Simulation summary

- V4AgAuS8 (space group Cm), at 3 GPa: PBEsol+DMFT γ 31.70 mJ/(mol K²)
- Pt2Y3 (space group R-3, #148): DFT-r2SCAN E_above_hull 11 meV per atom, energy of cohesion 5.87 eV per atom, electronic DOS g(EF) 1.13 per eV per atom, bare Sommerfeld coefficient 13.30 mJ/(mol K²), volumetric mass density 8.96 g/cc, energy of formation including the spin-orbit interaction -1.119 eV per atom
- Ni2Pt3 (space group P4132), double counting: fixed, bands: pbesol, kelvin: 600: PBEsol+DMFT at 600 K with a fixed double counting smaller of the magnetic-ion shares of the valence and conduction band edge states in DMFT, taken as 0 when no gap exists or a wide band sets it 0.00 %, electronic heat capacity coefficient by DMFT 58.5 mJ/(mol K²)
- Al2ZrB6 (space group P6/mmm, #191): DFT-r2SCAN E_above_hull 95 meV per atom, energy of cohesion 5.86 eV per atom, electronic DOS g(EF) 0.16 per eV per atom, bare Sommerfeld coefficient 3.33 mJ/(mol K²), volumetric mass density 4.23 g/cc
- hexagonal ZnTe (space group P6_3mc, #186): r2SCAN+rVV10 isochoric molar heat capacity at 50 K 20.6 J/(mol K), isochoric molar heat capacity at 100 K 37.0 J/(mol K), isochoric molar heat capacity at 200 K 46.0 J/(mol K), isochoric molar heat capacity at 298 K 48.0 J/(mol K), isochoric molar heat capacity at 600 K 49.4 J/(mol K), isochoric molar heat capacity at 1000 K 49.8 J/(mol K); vs observed: ZnTe (F-43m): heat capacity = 49.52 J/(mol K) (298.15 K, adiabatic calorimetry)
- PdNiCa2 (space group Fm-3m, #225), lattice fixed to that of Ca2PtPd: PBEsol+DMFT γ 5.204 mJ/(mol K²)
- PbMn2N3 (space group Cmcm): PBEsol+DMFT γ 9.654 mJ/(mol K²)
- Al3Ni (space group Pmmm, #47): PBEsol+DMFT γ 3.952 mJ/(mol K²)
- AlIn4CuSe8 (space group P-42m, #111): r2SCAN+rVV10 vibrational entropy at 50 K 91 J/(mol K), vibrational entropy at 100 K 221 J/(mol K), vibrational entropy at 200 K 416 J/(mol K), vibrational entropy at 298 K 545 J/(mol K), vibrational entropy at 600 K 781 J/(mol K), vibrational entropy at 1000 K 958 J/(mol K)
- NiScMg (space group P4/mmm, #123): PBEsol+DMFT γ 5.778 mJ/(mol K²)
- CaHAsO4·2H2O (space group Cc): r2SCAN+rVV10 vibrational entropy at 50 K 14 J/(mol K), vibrational entropy at 100 K 51 J/(mol K), vibrational entropy at 200 K 127 J/(mol K), vibrational entropy at 298 K 192 J/(mol K), vibrational entropy at 600 K 342 J/(mol K), vibrational entropy at 1000 K 473 J/(mol K)
- WCu2S5 (space group C2/m, #12): PBEsol+DMFT γ 7.720 mJ/(mol K²)
- B20 CrGe (space group P213): PBEsol+DMFT γ 13.300 mJ/(mol K²)
- CoMoP (space group Pnma, #62): DFT-r2SCAN E_above_hull 0.0 meV per atom, energy of cohesion 5.14 eV per atom, electronic DOS g(EF) 0.36 per eV per atom, bare Sommerfeld coefficient 2.52 mJ/(mol K²), volumetric mass density 8.61 g/cc
- WZnN2 (space group P6_3mc, #186): r2SCAN, harmonic r2SCAN ratio of the top to the bottom of the first phonon gap (1 if gapless) 1.04, zero-point energy EZP from r2SCAN phonons 73.4 meV per atom, vibrational entropy S_vib at 298 K (r2SCAN) 73.2 J/(mol K)
- AlKAs2O7 (space group P-1, #2): DFT-r2SCAN isochoric molar heat capacity at 50 K 33 J/(mol K), isochoric molar heat capacity at 100 K 84 J/(mol K), isochoric molar heat capacity at 200 K 154 J/(mol K), isochoric molar heat capacity at 298 K 195 J/(mol K), isochoric molar heat capacity at 600 K 246 J/(mol K), isochoric molar heat capacity at 1000 K 263 J/(mol K)
- ScTa5C6 (space group C2/m): DFT-r2SCAN E_above_hull 0.0 meV per atom, energy of cohesion 8.24 eV per atom, electronic DOS g(EF) 0.26 per eV per atom, bare Sommerfeld coefficient 7.2 mJ/(mol K²), volumetric mass density 12.6 g/cc, energy of formation including the spin-orbit interaction -0.777 eV per atom
- ZrB12 (space group Fm-3m, #225): r2SCAN with the coupling to phonons r2SCAN Sommerfeld coefficient 4.93 mJ/(mol K²); vs observed: Sommerfeld coefficient = 4.4 mJ/(mol K²) (at low temperatures, from the heat capacity, on a single crystal)
- zinc blende MgSe: PET-OMAD-S (machine-learned potential) orientation-averaged linear thermal expansion coefficient αL(300 K) 5.915 ppm/K, heat-capacity-weighted average of the mode Grüneisen parameters at 300 K 0.537, heat capacity at constant pressure (300 K) 46.32 J/(mol K), entropy at 298.15 K 69.34 J/(mol K); vs observed: MgSe (rock salt, Fm-3m): heat capacity = 47.98 J/(mol K) (298 K), standard entropy = 62.76 J/(mol K) (298 K)
- PtAc2LiO6 (space group P2_1/c, #14): DFT-r2SCAN E_above_hull 0.0 meV per atom, energy of cohesion 5.61 eV per atom, electronic DOS g(EF) 0.52 per eV per atom, bare Sommerfeld coefficient 12.2 mJ/(mol K²), volumetric mass density 9.82 g/cc, energy of formation including the spin-orbit interaction -2.487 eV per atom
- RbZn(HSeO3)2Cl (space group P2/c): DFT-r2SCAN isochoric molar heat capacity at 50 K 72 J/(mol K), isochoric molar heat capacity at 100 K 130 J/(mol K), isochoric molar heat capacity at 200 K 194 J/(mol K), isochoric molar heat capacity at 298 K 230 J/(mol K), isochoric molar heat capacity at 600 K 278 J/(mol K), isochoric molar heat capacity at 1000 K 299 J/(mol K)
- La3TmCu28O48 (space group Fm-3), element: Tm: r2SCAN+U, harmonic r2SCAN+U top-to-bottom frequency ratio of the first phonon gap (1 if gapless) 1.02, E_ZPE (r²SCAN+U) 68.2 meV per atom, vibrational contribution to the entropy at T = 298 K from r2SCAN with a Hubbard U correction 1384 J/(mol K), Tm-projected mean phonon frequency from r2SCAN+U 93 cm⁻¹, average Tm force constant from r2SCAN with a Hubbard U correction 98 N/m, RMS displacement of Tm along one axis at 0 K (r2SCAN+U) 0.0339 Å
- La2Pt4Ge3Bi (space group P-4m2, #115): DFT-r2SCAN E_above_hull 91 meV per atom, energy of cohesion 5.35 eV per atom, electronic DOS g(EF) 0.56 per eV per atom, bare Sommerfeld coefficient 13.2 mJ/(mol K²), volumetric mass density 11.81 g/cc, energy of formation including the spin-orbit interaction -0.865 eV per atom
- La3Ag2In4 (space group C2/m): DFT-r2SCAN E_above_hull 6 meV per atom, energy of cohesion 3.61 eV per atom, electronic DOS g(EF) 0.52 per eV per atom, bare Sommerfeld coefficient 11.07 mJ/(mol K²), volumetric mass density 7.41 g/cc